crystal & symmetry & case & theory & volume [Å³/atom] & expt. \\
\hline
intermetallic CuCo$_{5}$ & No. 189 & - & PET-OMat-S (machine-learned potential) & 11.0 & - \\
Ba3SrZn2As2Sb2 & Pm & - & PET-OMat-S (machine-learned potential) & 35.1 & - \\
ScIn$_{2}$SiS$_{2}$ & No. 15 & under 1 GPa & GGA-PBEsol & 21.0 & - \\
intermetallic Au$_{2}$Ni$_{3}$AgIn$_{2}$ & No. 21 & - & GGA-PBEsol & 15.1 & - \\
α-silver gallate & - & - & r²SCAN & 12.0 & AgGaO2 (Pna21): volume = 13.59 Å³/atom (293 K, diffraction) \\
SrGeSe$_{2}$ & No. 14 & - & r²SCAN+rVV10 & 28.1 & - \\
Ta2Mn2Ir3Rh & Fmmm & - & GGA-PBEsol & 14.1 & - \\
yttrium copper silicide YCuSi & No. 194 & - & OFR2 & 18.3 & volume = 18.49 Å³/atom (diffraction) \\
ordered In$_{0.5}$Al$_{0.5}$Se & No. 15 & - & r²SCAN+rVV10 & 26.1 & - \\
manganese nickel indium nitride MnNi$_{2}$InN & No. 123 & - & r²SCAN & 12.0 & - \\
vanadium monoantimonide & No. 51 & - & r²SCAN+rVV10 & 20.1 & - \\
Hf$_{3}$Zr$_{2}$MnGaSb$_{2}$ & No. 38 & non-spin-polarized & HSE03 & 20.9 & - \\
magnesium scandium hafnium nitride MgSc$_{2}$HfN$_{4}$ & No. 10 & - & HSE & 11.2 & - \\
ilmenite-type zinc metatitanate & - & - & BLYP & 11.0 & - \\
Sb$_{2}$Se & No. 12 & - & r²SCAN+rVV10 & 27.4 & - \\
yttrium gallium arsenide Y$_{2}$GaAs & No. 63 & - & r²SCAN & 24.5 & - \\
B2 CoGa & No. 221 & under 10 GPa & WC & 11.2 & CoGa (Pm-3m) at ambient pressure: volume = 11.98 Å³/atom (diffraction) \\
chalcopyrite-type CuPN$_{2}$ & - & -2.4% uniaxial strain parallel to [001] & LDA & 9.2 & - \\
Ta2Ni5Pd5 & Pmmm & - & BEEF-vdW & 14.0 & - \\
intermetallic ZrNi$_{4}$Al$_{3}$ & No. 166 & - & r²SCAN & 13.2 & - \\
Cs4Sr4P2BiAs & I4mm & - & mBEEF & 43.2 & - \\
MgCu$_{2}$SiTe$_{4}$ & No. 121 & - & HSE & 28.0 & - \\
intermetallic Mg$_{3}$Ag$_{2}$In$_{3}$ & No. 155 & - & r²SCAN & 21.2 & - \\
Al$_{3}$As$_{2}$Sb & No. 164 & - & r²SCAN & 19.9 & - \\
2H-SnS2 & P-3m1 & -3% biaxial strain in the (0001) plane & rev-vdW-DF2 & 22.2 & - \\
Gd$_{2}$SnAt$_{2}$ & No. 164 & - & r²SCAN+rVV10 & 37.4 & - \\
HfTi3N2 & P4mm & - & HSE & 12.9 & - \\
Cs$_{3}$BaCu$_{4}$(SO$_{4}$)$_{8}$ & No. 1 & - & r²SCAN+U & 14.5 & - \\
intermetallic MnNi$_{2}$ & No. 123 & - & r²SCAN & 11.4 & - \\
intermetallic Ti$_{3}$Mo$_{5}$ & No. 99 & - & PET-MAD-S 1.6 (machine-learned potential) & 16.1 & - \\
scandium tin sulfide Sc$_{6}$SnS$_{4}$ & No. 63 & - & r²SCAN & 19.4 & - \\
sodium erbium thulium selenide Na4Er3TmSe8 & R-3m & - & r²SCAN+rVV10 & 24.5 & - \\